* monoclinic sodium nickel carbonophosphate (P2_1/m): r2SCAN+U max. atomic-sphere spin moment ms 1.71 μB
* monoclinic SbSc4Si (P2_1/m): r2SCAN max. atomic-sphere spin moment ms 0.39 μB
* tetragonal cobalt zinc arsenide (CoZnAs) (P4/nmm): r2SCAN max. atomic-sphere spin moment ms 0.90 μB
* orthorhombic chromium vanadium sulfide (Cr2VS4) (Pbam): r2SCAN max. atomic-sphere spin moment ms 2.70 μB, E(best non-AM order) − E(best AM order) -28 meV per magnetic atom
* Mn2CoIn (Imm2): r2SCAN max. atomic-sphere spin moment ms 3.81 μB
* rhombohedral thallium gadolinium selenide (TlGdSe2) (R-3m): r2SCAN+rVV10 max. atomic-sphere spin moment ms 6.99 μB
* orthorhombic Mg-Mn-Pt compound Mg3MnPt4 (Pmma): r2SCAN max. atomic-sphere spin moment ms 4.09 μB, E(best non-AM order) − E(best AM order) -34 meV per magnetic atom
* tetragonal Fe-Rh-Pt compound Fe3Rh2Pt (P4/mmm): r2SCAN max. atomic-sphere spin moment ms 3.35 μB
* monoclinic Cl2IMnRb (P2_1/m): r2SCAN+U+rVV10 max. atomic-sphere spin moment ms 4.32 μB
* hexagonal H2I3Ti (P6_3/mmc): r2SCAN+U+rVV10 max. atomic-sphere spin moment ms 0.90 μB, E(best non-AM order) − E(best AM order) -0.7 meV per magnetic atom
* tetragonal cobalt zinc aluminum boride (Co5ZnAl2B2) (P4/mbm): r2SCAN max. atomic-sphere spin moment ms 0.45 μB, avg. spin splitting (VBM − 1 eV to VBM) 0.023 eV, average spin splitting within 1 eV above the conduction band minimum 0.033 eV, maximum current spin polarization 20 %, E(best non-AM order) − E(best AM order) 0.2 meV per magnetic atom
* MnN (Pmmn): r2SCAN max. atomic-sphere spin moment ms 3.36 μB; vs measured: MnN (theta-MnN, tetragonally distorted NaCl type, I4/mmm): ordered moment = 3.3 μB (for Mn, 300 K, neutron powder diffraction)
* monoclinic barium rhodium oxide (Ba2Rh3O8) (C2/m): r2SCAN max. atomic-sphere spin moment ms 0.37 μB
* cubic potassium sodium chromium hydride (K2NaCrH6) (Fm-3m): r2SCAN max. atomic-sphere spin moment ms 2.18 μB
* orthorhombic cesium uranium sulfide (Cs3US4) (Cmmm): r2SCAN+rVV10 max. atomic-sphere spin moment ms 1.18 μB
* Sc4CoRh (C2/c): r2SCAN max. atomic-sphere spin moment ms 0.51 μB
* VPd3Pt4 (C2/m): r2SCAN max. atomic-sphere spin moment ms 0.64 μB
* rhombohedral nickel indium titanium oxide (NiIn2TiO6) (R3): r2SCAN+U max. atomic-sphere spin moment ms 1.69 μB
* Ba4Os6O18Cl (I23): r2SCAN max. atomic-sphere spin moment ms 0.59 μB
* Hf2Ti3Sb2 (C2/m): r2SCAN max. atomic-sphere spin moment ms 0.89 μB
* trigonal strontium nickel iridium oxide (SrNiIrO6) (P312): r2SCAN+U max. atomic-sphere spin moment ms 1.05 μB
* orthorhombic chromium(V) fluoride (Pnma): r2SCAN+U+rVV10 max. atomic-sphere spin moment ms 0.83 μB, E(best non-AM order) − E(best AM order) -0.2 meV per magnetic atom
* Ca2FeCoB2 (P-4m2): r2SCAN+rVV10 max. atomic-sphere spin moment ms 0.99 μB
* trigonal rubidium zinc nickel fluoride (Rb3ZnNi2F9) (P-3m1): r2SCAN+U max. atomic-sphere spin moment ms 1.75 μB